Simulation summary

| Compound | Symmetry | Case | Theory | Result | lab value |
|---|---|---|---|---|---|
| Cu2CrSiSe4 | Pmn21 | +3.6% biaxial strain in the (100) plane, other dimensions held | HSE06 | net spin moment 0.50 μB per atom | - |
| LuxBi1−xVO4 (x = 0.25) | I41/a, no. 88 | disordered solid solution | HSE06 | bandgap calculated with spin–orbit coupling (SOC) 3.30 eV | - |
| La2N2S | C2/c, no. 15 | - | r2SCAN | maximum phonon frequency 1062 cm-1; average phonon frequency ⟨ω⟩ 279 cm-1; ΘD from the first moment of the phonon DOS 536 K; largest phonon band gap 512 cm-1; phonon zero-point energy EZP 51.9 meV/atom; constant-volume specific heat (Cv, 298 K) 0.311 kJ/(kg K) | - |
| Mg3N2 | P63/mmc, no. 194 | +2% (0001) biaxial strain | HSE06 | calculated Eg 2.43 eV | unstrained Mg3N2 (Ia-3): band gap 2.8 eV |
| Pb3CdSn2Se6 | Amm2 | - | MACE-MPA-0 (machine-learned potential) | minimum optical phonon frequency ω_min at the Γ point (imaginary modes negative) -44.60 cm-1 | - |
| Rb3CuGe4 | Pmmn | - | r2SCAN | volume per atom 32.0 Å³ per atom | - |
| SnGe2Sb | P63/mmc, no. 194 | - | r2SCAN+rVV10 | volume per atom 23.6 Å³ per atom | - |
| Sc7Cu2Te2 | Imm2, no. 44 | - | r2SCAN | compression modulus 74 GPa | - |